DFT results

compound & space group & case & theory & remark & isotropic aggregate VP [km/s] & transverse wave speed cT in a polycrystalline solid [km/s] & Debye temperature derived from elastic moduli [K] & measured \\
\hline
Nb6PtAg & Pm-3 & - & PET-OMAD-S (machine-learned potential) & - & 5.008 & 2.426 & 315.0 & - \\
F6MgW & No. 225 & - & PET-MAD-S 1.6 (machine-learned potential) & - & 5.457 & 2.818 & 378.1 & - \\
Al3Fe3PtRu2Ti3 & No. 44 & - & r²SCAN & - & 6.666 & 3.748 & 526.0 & - \\
GaNb6Rh & No. 200 & - & PET-OMat-S (machine-learned potential) & - & 5.413 & 2.736 & 352.3 & - \\
Eu2Pd3 & No. 71 & - & PBEsol & - & 3.537 & 1.673 & 202.4 & - \\
MoPtTi2 & No. 123 & - & r²SCAN & - & 5.081 & 2.251 & 302.8 & - \\
La2NiS4 & No. 69 & - & PBEsol & - & 5.190 & 2.739 & 334.2 & - \\
OSe2Zn3 & No. 36 & - & PBEsol & - & 4.713 & 2.363 & 300.7 & - \\
rubidium oxide & No. 225 & using the K2O cell parameters & SevenNet-0 (machine-learned potential) & - & 4.056 & 1.999 & 236.4 & - \\
ZrTiPdPtSi2 & I212121 & - & PBEsol & - & 5.659 & 2.903 & 372.9 & - \\
La4O2STe3 & No. 8 & - & PBEsol & - & 3.851 & 1.843 & 208.5 & - \\
FeIn4 & Im-3m & - & PET-OMat-S (machine-learned potential) & - & 3.858 & 2.090 & 242.9 & - \\
HfPd7 & No. 225 & pressure: 3 GPa & SevenNet-l3i5 (machine-learned potential) & - & 4.823 & 2.255 & 302.5 & - \\
NbCr3C4 & Pm-3m & - & PET-OMat-S (machine-learned potential) & - & 7.186 & 4.254 & 661.0 & - \\
Sc6Bi4SeS & C2/m & - & PBEsol & - & 4.159 & 2.317 & 268.1 & - \\
Mn3Co2PtNi2 & Fmmm & - & PBEsol & doubtful & 5.931 & 3.400 & 499.5 & - \\
cubic strontium titanate & - & - & LDA & - & 8.333 & 4.854 & 709.6 & longitudinal speed of sound = 8.029 km/s (perovskite, cubic, 298 K, Hill average of single-crystal constants, ultrasonic pulse), transverse speed of sound = 4.78 km/s (perovskite structure, polycrystal), Debye temperature = 515 K (from heat capacity below 9 K, on a single crystal) \\
AlF6Mo & No. 225 & - & MACE-MPA-0 (machine-learned potential) & - & 7.009 & 3.636 & 491.0 & - \\